Computed values

r2SCAN + SOC gives HgZnTe2 (space group I-42d, no. 122) a r2SCAN gap with the coupling of 0.37 eV.
r2SCAN with HSE06 band edges predicts that a molybdenum-for-silicon substitution (MoSi) in zircon-type hafnium(IV) silicate has a zero phonon line (hole capture at charge 0) of 3.77 eV, a relaxation energy (hole capture at charge 0) of 1.05 eV, a mean phonon energy (hole capture at charge 0) of 84 meV, a lower bound on the Huang Rhys factor (hole capture at charge 0) of 12.4, a classical barrier to nonradiative capture (hole capture at charge 0) of 1.77 eV and an emission peak if radiative (hole capture at charge 0) of 2.72 eV.
PBEsol+DMFT predicts that a neutral Ni vacancy (12-fold site) in Sc3Ni7B2 (space group C2/m) (36-atom cell) has a largest lasting moment of a d shell in the paramagnet of 0.090 μB and a largest instantaneous moment of a d shell of 1.040 μB.
DFT-HSE06 gives Rh2In2Sn (space group P-3m1, no. 164) ((0001) biaxial strain, ε∥ = +3%, ε⊥ = 0) a density of states within about 0.2 eV of the Fermi level of 0.376 states/eV per atom, an energy relative to the unstrained cell of 30.92 meV/atom and a mean in-plane stress, positive in tension of 7.997 GPa.
DFT-r2SCAN gives HfNi2Pd (space group P4/mmm, no. 123) a states at the Fermi level per eV per atom of its element (Hf 5d) of 0.12, a states at the Fermi level per eV per atom of its element (Ni 3d) of 0.18 and a states at the Fermi level per eV per atom of its element (Pd 4d) of 0.020.
DFT-r2SCAN predicts that Mg3TiPt12 (space group P4/mmm, no. 123) has a states at Fermi level with spin-orbit coupling of 0.81 per eV per atom and a cohesive energy with spin-orbit coupling of 5.17 eV/atom.
r2SCAN+D3(BJ)-ATM gives 2H-YCuO2 (space group P6_3/mmc, no. 194) a volume of 15 Å³ per atom.
DFT-r2SCAN gives Cr2SiO5 (space group I4_1/amd, no. 141) (temperature: 600) (remark: without scattering by spins) a lattice thermal conductivity in its best direction at 600 K by the Boltzmann equation in r2SCAN of 14.87 W/(m K), a mean lattice thermal conductivity with one isotope of each element at 600 K by the Boltzmann equation in r2SCAN of 12.18 W/(m K), a lattice thermal conductivity along a at 600 K by the Boltzmann equation in r2SCAN of 14.87 W/(m K), a lattice thermal conductivity along b at 600 K by the Boltzmann equation in r2SCAN of 14.87 W/(m K) and a lattice thermal conductivity along c at 600 K by the Boltzmann equation in r2SCAN of 6.67 W/(m K).
HSE12s predicts that an oxygen-for-nitrogen substitution (ON) (site 1 of 3) in Zr6N5 (space group C2/m, no. 12) (substitution level 1/15) has a density of states within about 0.4 eV of the Fermi level of 0.333 states/eV per atom.
In experiments on CoNi (alloy, Fm-3m), the ordered moment is 1.8 μB (for Co, neutron diffuse scattering). OFR2 gives CoNi (space group P-6m2, no. 187) a density of states within about 0.2 eV of the Fermi level of 0.981 states/eV per atom, a mean Fermi velocity of 3.314 10⁵ m/s, a spin polarisation near the Fermi level of -69.71 % and a largest spin moment on one atom of 1.715 μB.
DFT-r2SCAN predicts that TiV2C2 (space group R-3m, no. 166) has a mean interband ε2 from 800 to 2500 nm of 41.
DFT-HSE06 predicts that the (10-11) face of SrZn2F6 (space group P-31m, no. 162) (F-terminated, with F and Zn beneath, from the bulk band edges) has a surface electron affinity of 2.4 eV.
DFT-r2SCAN gives MnFeGe (space group Pnma, no. 62) a bulk modulus of 139 GPa.
r2SCAN+rVV10 gives FrK2Ag3Bi2 (space group R-3m, no. 166) an electron density of states mass of 0.26 m_e, an effective density of conduction states at 300 K of 3.3e+18 per cm³, a distance to the next conduction band of 0.87 eV, a hole mass of 0.55 m_e, a hole density of states mass of 3.7 m_e and an effective density of valence states at 300 K of 1.8e+20 per cm³.
DFT (LDA) predicts that the (001) face of Ti2Ni4Pd5Al (space group P4/mmm, no. 123) (non-spin-polarized) has a surface energy of 2.4 J/m².
DFT-r2SCAN gives Ti2Co5NiAl4 (space group I4/mmm, no. 139) a density of 6.464 g/cm³, a mean distance to the nearest neighbour of 2.483 Å, a lattice constant a of 4.116 Å, a lattice constant c of 16.89 Å and a mean distance from the Ti site to its 12 nearest neighbours of 2.623 Å.
DFT-r2SCAN predicts that the (100) surface of half-Heusler MgNiSb (space group F-43m) (ending in MgSb over Ni and, on the other side, ending in Ni over MgSb) has a mean surface energy of 1.26 J/m² and a mean tensile surface stress averaged over directions of 0.3 N/m.
DFT-r2SCAN gives hexagonal niobium diboride (at T = 600 K) (remark: metallic, and in good metals electrons carry most of the heat; by r2SCAN, their part is 74 W/(m K) at 300 K; the lattice part leaves out scattering by electrons, so may be too high) a lattice thermal conductivity (a) of 33 W/(m K), a lattice thermal conductivity (b) of 33 W/(m K) and a lattice thermal conductivity (c) of 21 W/(m K).
DFT-r2SCAN gives Y4B3 (space group P-3m1, no. 164) (remark: the magnetic order is undecided) a largest atomic moment of 0.19 μB, a magnetisation of 0.00 T, a size of the spin polarisation at Fermi level of 0.00 % and a lead of parallel spins over the best other order of -1 meV per magnetic atom.
PET-OMat-S (machine-learned potential) predicts that Fe5Sn (space group Cmmm, no. 65) has a shear modulus (Hill average) of 56.56 GPa, a Young's modulus (Hill average) of 145.4 GPa, a Poisson's ratio (Hill average) of 0.286, a longitudinal speed of sound in a polycrystal of 4.745 km/s, a transverse speed of sound in a polycrystal of 2.599 km/s and an elastic Debye temperature of 365.5 K.
DFT-r2SCAN predicts that La5PdTe4 (space group I4/m, no. 87) has a magnetic moment of 0.0 μB per atom.
DFT-r2SCAN predicts that a neutral missing iridium atom (VIr) in Gd6IrO12 (space group R-3, no. 148) (μ_Ir at the Ir-rich limit) has a unrelaxed formation energy of 12.24 eV and a change of net moment of 1 μB.
DFT-r2SCAN gives TiPd7 (space group I4/mmm, no. 139) ((100)-plane biaxial strain: -1.2%) a lowest optical phonon at the zone centre (negative if imaginary) of 102.7 cm⁻¹.
DFT-HSE06 predicts that a silicon-for-aluminum substitution (SiAl) in a-Mg14.29Al28.57O57.14 (arithmetic mean over sites) (remark: this method missed its lab check; a learned potential made the glass; only 2 of 6 sites gave a value) has a vertical level above valence band (charge 0 to +1) of 2.49 eV and a vertical level below conduction band (charge 0 to +1) of 2.72 eV.